Measured properties

composition	unit cell volume (lab-measured) [Å³]
MnTe (NiAs type, P63/mmc, 4 atoms per cell)	99
NaSbO3 (R-3, hexagonal axes, 30 atoms per cell, diffraction)	388
Fe3CSn (fcc ordered ternary carbide, Pm-3m, Z = 1, X-ray diffraction)	57
LaF3 (P6322, Z = 6, diffraction)	328
KAs4BrO6 (P6/mmm, Z = 1, diffraction)	214
Ho2Te5O13 (P-1, Z = 2, diffraction)	612
Sn (β (white tin, tetragonal), I41/amd, 4 atoms per cell, 298 K)	108
WC (P-6m2, 2 atoms per cell, 298 K, grains in Co-bonded hard alloy, nitrided, X-ray diffraction)	21
RbBe2BO3F2 (R32, hexagonal axes, 27 atoms per cell, 293 K, diffraction)	338
GePb2S4 (P21/c, 28 atoms per cell, diffraction)	706
Na2Al22O34 (β-alumina, P63/mmc, Z = 1)	605
CdFe2O4 (spinel, Fd-3m, Z = 8)	655
Sb2O4 (cervantite (orthorhombic), Pna21, 24 atoms per cell, 300 K, powder XRD full-profile refinement)	308
BaGa2Sb2 (Pnma, 40 atoms per cell, 293 K, diffraction)	1160
CuCl (wurtzite, P63mc, Z = 2, high-temperature phase)	85
ZrMo2 (MgCu2 type (C15), Fd-3m, 24 atoms per cell)	437
RbV3Cd3O11 (P21/c, 72 atoms per cell, diffraction)	1020
Ge (diamond, Fd-3m, 8 atoms per cell)	181
GeO2 (tetragonal, P42/mnm, 6 atoms per cell, X-ray diffraction)	55
NdClO (P4/nmm, 6 atoms per cell, 295 K, powder X-ray diffraction)	110
B5PbO8F (Pbca, Z = 8, 296 K, diffraction)	1350
LaMn4Al8 (ThMn12 type, I4/mmm, 26 atoms per cell)	420
TiS2 (C6, P-3m1, 3 atoms per cell)	57
NaSn4(PO4)3 (R3c, hexagonal axes, Z = 6, X-ray diffraction)	1900
CdSiO3 (P21/c, 60 atoms per cell, 293 K, diffraction)	757
Yb5Ge3 (P63/mcm, Z = 2, diffraction)	397
KAl11O17 (β-alumina, P63/mmc, 58 atoms per cell, single crystal, ion-exchanged from Na β-alumina with about 25% excess soda, X-ray diffraction)	616
RbH4CN3 (Pnma, Z = 4, 10 K, diffraction)	365
K2LiAlF6 (12L elpasolite, Cs2NaCrF6 type, R-3m, hexagonal axes, Z = 6, high-temperature form)	750
MoSe2Cl12 (Fdd2, 120 atoms per cell, diffraction)	3140
NaF (Fm-3m, 8 atoms per cell)	97
PdPbO2 (Imma, Z = 4, diffraction)	241